Calculated properties

Formula; Symmetry; System; Method; Result; expt.
Cr1 Er2 S4; Pca2₁, #29; -; r2SCAN; "mean Bader atomic volume of erbium 14.7 Å3; mean Bader atomic volume of chromium 11.9 Å3; mean Bader atomic volume of sulfur 26.0 Å3"; -
distrontium cuprate; Immm, #71; -; r²SCAN+U; formation energy from the elements -2.38 eV/atom; -
Ga1 K1 Se2; C2/c, #15; -; r²SCAN+rVV10; energy separation between the two highest valence bands 0.00 eV; -
Ga2AlBN4; P3m1; -; RPA@r²SCAN; formation energy from the elements -0.77 eV/atom; -
magnesium orthogermanate; Imma, #74; -; HSE06; cell volume per atom 10.3 Å^3/atom; Mg2GeO4 (Fd-3m): volume = 10.01 Å³/atom (diffraction)
Be1 I4 In1 Rb1; P2₁/m, #11; -; r²SCAN+rVV10; band center ε_5p − E_VBM of occupied I states -1.94 eV; -
As2 Ba1 Mg2 O8; R3̄, #148; -; r2SCAN; "electron DOS mass mde 0.45 m0; effective DOS Nc (T = 300 K) 7.7e+18 per cm³; E_CB2 − E_CB1 1.66 eV; hole effective mass mp* 3.2 m0; DOS effective mass m*_DOS (holes) 5.1 m0; effective density of states at the valence band edge at 300 K 2.9e+20 per cm³"; -
LaFeGe; P4/nmm; -; r2SCAN; "Vzz(Ge) 1.75 ×10²¹ V/m²; Ge-site field-gradient asymmetry parameter 0.07; Ge NQCC (absolute value) 8.28 MHz; highest ν_NQR(Ge) 1.38 MHz"; -
Ag4 La1 Mg6; P6̄m2, #187; -; r2SCAN; "partial DOS of La 5d states at EF per eV and La atom 1.73; partial DOS of La 4f states at EF per eV and La atom 0.10; partial DOS of Ag 4d states at EF per eV and Ag atom 0.036"; -
Cu2 Si2 Th1; I4/mmm, #139; (1 1 6) surface plane; r2SCAN; E_surf 1.53 J m-2; -
Ag4 Mg2 Sr3; C2/m, #12; -; r2SCAN; compression modulus 37 GPa; -
Ge1 In1 Ir1 O6; P3̄1c, #163; -; r2SCAN; "shortest Ge–O distance 1.89 Å; shortest Ir–O distance 1.96 Å; shortest In–O distance 2.19 Å"; -
B3 K1 S5; P1, #1; -; G0W0+BSE; "electron–hole binding energy of the lowest direct excitonic state 0.991 eV; optical gap (lowest bright exciton) 3.731 eV; real part of the complex refractive index at 589 nm with excitonic effects 2.102"; -
ordered Ba₀.₅Ca₀.₅F; R3̄m, #166; -; r2SCAN; "average phonon frequency ⟨ω⟩ 169 cm⁻¹; ΘD from the first moment of the phonon DOS 325 K; largest phonon DOS gap 12 cm⁻¹; zero-point energy 31.5 meV/atom; specific heat at constant volume at 298 K 0.434 J/g·K"; -
Hg1 In4 Te3; P2/c, #13; (0 1 0) surface plane; r²SCAN+rVV10; E_surf 0.40 J m-2; -
Ba4 Ca8 Sr1; R3̄m, #166; -; r2SCAN; "Vzz(Sr) -0.67 ×10²¹ V/m²; Sr-site field-gradient asymmetry parameter 0.00; Sr NQCC (absolute value) 4.93 MHz; highest ν_NQR(Sr) 0.821 MHz"; -
Al2 Ba1 Ir1 Mg1; P4/mmm, #123; -; r2SCAN; "Mg NQCC (absolute value) 24.7 MHz; highest ν_NQR(Mg) 7.40 MHz; Vzz(Al) -7.50 ×10²¹ V/m²; Al-site field-gradient asymmetry parameter 0.22; Al NQCC (absolute value) 26.6 MHz; highest ν_NQR(Al) 7.90 MHz"; -
Ca1 O6 Pd2 Pt1; Cmmm, #65; -; r2SCAN; calculated VBM–CBM gap 0.00 eV; -
NiRuGe4; I4/mcm; -; r2SCAN; worst-axis ρ0λ 20.1 ×10⁻¹⁶ Ω m²; -
tungsten oxytetrachloride; I4, #79; n-type carriers; HSE06+SOC; "maximum power factor per unit relaxation time (PF/τ) at 300 K 6.2 ×10¹⁰ W/(m K² s); maximum power factor per unit relaxation time (PF/τ) at 600 K 11 ×10¹⁰ W/(m K² s); maximum power factor per unit relaxation time (PF/τ) at 900 K 12 ×10¹⁰ W/(m K² s)"; -
TlAgTcBr6; P312; -; r²SCAN+rVV10; "Vzz(Tl) -2.07 ×10²¹ V/m²; Tl-site field-gradient asymmetry parameter 0.52; Vzz(Ag) 1.67 ×10²¹ V/m²; Ag-site field-gradient asymmetry parameter 0.07; Vzz(Tc) 0.22 ×10²¹ V/m²; Tc-site field-gradient asymmetry parameter 0.44"; -
Cu1 Se4 Ta1 W1; Pmn2₁, #31; temperature: 300; derived from AMSET without the carriers' screening of phonons (r²SCAN's bands fitted to HSE06's, with spin-orbit coupling), and from the phonons' Boltzmann equation (r²SCAN); peak p-type ZT at 600 K with the lattice thermal conductivity scaled from 300 K 0.36; -
F8 Sr1 Tl2 U1; Pmmm, #47; -; r²SCAN+U; "energy above the convex hull 32 meV/atom; ρ 6.78 g cm⁻³"; -
Mg2 Se4 Si1; Pnma, #62; Se on the Si site; r²SCAN with HSE06 band edges; "zero-phonon energy for hole capture at a centre of charge -1 1.69 eV; structural relaxation energy after a defect of charge -1 captures a hole 0.88 eV; average phonon energy for hole capture in charge state -1 13 meV; lower limit on the Huang–Rhys factor for hole capture by a center of charge -1 66.7; classical NMP hole-capture barrier (initial charge state -1) 0.19 eV; emission peak energy for radiative hole capture in charge state -1 0.81 eV"; -